Computed values

LDA gives rock-salt NaI an average linear CTE at room temperature of 36.38 ×10⁻⁶ K⁻¹, a Gruneisen gamma at room temperature of 1.732, a heat capacity Cp at room temperature of 51.56 J/(mol K) and an absolute entropy at 298.15 K of 93.98 J/(mol K). In experiments on it, the linear thermal expansion coefficient is 47 10⁻⁶/K (NaCl type), the Grüneisen parameter is 1.71 (NaCl structure, from thermal data), the heat capacity is 52.1 J/(mol K) (298.15 K, evaluated compilation) and the standard entropy is 98.5 J/(mol K) (298 K).

r2SCAN, quasi-harmonic to first order, at constant pressure, with the electrons' part, if any predicts that ZrTiB4 in P6/mmm has a Cp(300 K) from r2SCAN of 93.6 J/(mol K).

PET-MAD, harmonic (on a structure that the potential relaxed and DFT didn't) gives IrLaSiH2 in P63/mmc, no. 194 (element: H) a first phononic band gap edge ratio from a machine-learned interatomic potential (upper/lower, 1 when there is no gap) of 1.38, a vibrational zero-point energy calculated with a machine learning force field of 97.3 meV atom⁻¹, a vibrational entropy at 298 K from a machine-learning potential of 118.5 J/(mol K), a harmonic phonon heat capacity at 298 K calculated with a machine-learned potential of 83.0 J/(mol K), a H-projected average phonon frequency ⟨ω⟩ (ML potential) of 1083 cm^-1 and a single-axis rms vibrational amplitude of hydrogen at 298 K with a machine learning interatomic potential of 0.153 Å.

PET-MAD, harmonic (on a structure that the potential relaxed and DFT didn't) predicts that the actinium nickel chloride Ac2Ni2Cl in P-6m2, no. 187 (element: Cl) has a first phononic band gap edge ratio from a machine-learned interatomic potential (upper/lower, 1 when there is no gap) of 1, a vibrational zero-point energy calculated with a machine learning force field of 18.6 meV atom⁻¹, a vibrational entropy at 298 K from a machine-learning potential of 231.0 J/(mol K), a harmonic phonon heat capacity at 298 K calculated with a machine-learned potential of 122.0 J/(mol K), a Cl-projected average phonon frequency ⟨ω⟩ (ML potential) of 92 cm^-1 and a single-axis rms vibrational amplitude of chlorine at 298 K with a machine learning interatomic potential of 0.179 Å.